Laboratory data

Zn2SiO4 (willemite, phenacite type, R-3, hexagonal axes, Z = 18) | lab-measured | cell volume 1567 Å³
C8H14CoO12 (P-1, Z = 1, 298 K, diffraction) | lab-measured | cell volume 319.8 Å³
CoAl2O4 (spinel, Fd-3m, 56 atoms per cell, quenched from 1473 K, X-ray diffraction) | lab-measured | cell volume 532.4 Å³
PtS2 (P-3m1, Z = 1, diffraction) | lab-measured | cell volume 54.38 Å³
NaFe4Sb12 (filled skutterudite, Im-3, 34 atoms per cell) | lab-measured | cell volume 772.8 Å³
CsTbZnSe3 (Cmcm, 24 atoms per cell, 153 K, diffraction) | lab-measured | cell volume 718.4 Å³
CdSe (zincblende, F-43m, Z = 4) | lab-measured | cell volume 227 Å³
K2WCl6 (K2PtCl6 type, Fm-3m, 36 atoms per cell) | lab-measured | cell volume 964.4 Å³
LaC2 (I4/mmm, 6 atoms per cell) | lab-measured | cell volume 102.1 Å³
Sr8Tl3CrCu4O20 (Cmmm, 72 atoms per cell, diffraction) | lab-measured | cell volume 1018 Å³
ErPt2 (Fd-3m, 24 atoms per cell, diffraction) | lab-measured | cell volume 434.7 Å³
LiCl (rock salt, Fm-3m, Z = 4, X-ray diffraction) | lab-measured | cell volume 135.2 Å³